Calculated properties

When Fe2InBr6Cl2 (P1) is calculated with DFT-HSE06, the calculated electronic band gap is 1.41 eV.
When a (116)-oriented surface of ScPt2 (I4_1/amd) is calculated with DFT-r2SCAN, the work function Φ is 4.44 eV.
When Na3ScBr6 (P-31c) is calculated with DFT-HSE06, the calculated minimum direct band gap is 4.87 eV, the calculated SOC-corrected band gap is 4.70 eV, the density is 3.21 g cm⁻³ and the decomposition energy (negative if stable) is 0 meV/atom.
We ran DFT-r2SCAN on Ba3Bi2O7 (I4/mmm) and found that its free-carrier plasma energy without interband screening is 2.89 eV, its smallest principal value of unscreened ħω_p is 0.07 eV, its energy of the lowest-lying plasmon is 1.61 eV, its threshold photon energy ħω_ib for interband absorption is 2.74 eV, its width of the transparency window above the plasmon is 1.13 eV and its solar absorptance at zero transmittance is 62 %.
We ran r²SCAN+rVV10 on Fm-3m TaN(100) on Im-3m Nb(100) and found that its work of separation is 3.00 J/m², its d_min (film–substrate) is 2.23 Å and its ΔΦ (TaN relative to Nb) is -0.518 eV.
We ran r²SCAN+D3(BJ) on C4H8N2O3 (P2_1) (at 2 GPa) and found that its mean atomic volume is 7.3 Å³ per atom. When C4H8N2O3 (P21) at ambient pressure is measured, the volume is 8.03 Å³/atom (90 K, diffraction).
When interstitial Sc in B-type Sc2O3 (C2/m) (in the growth that favours it most) is calculated with r²SCAN with HSE06 band edges, the ΔEf(q = +3) with the Fermi energy at the VBM is -8.97 eV, the ΔEf(q = +2) with the Fermi energy at the VBM is -5.17 eV and the ΔEf(q = 0) with the Fermi energy at the VBM is 4.20 eV.
When AlSiO3 (P-31m) (+1% biaxial strain in the (0001) plane) is calculated with DFT-HSE06, the a-axis lattice constant is 4.757 Å, the cell length c is 5.553 Å, the density is 3.146 g cm⁻³, the mean nearest-neighbor separation is 1.713 Å, the d_min(O–first shell) is 1.666 Å and the maximum first-shell bond length around oxygen is 1.666 Å.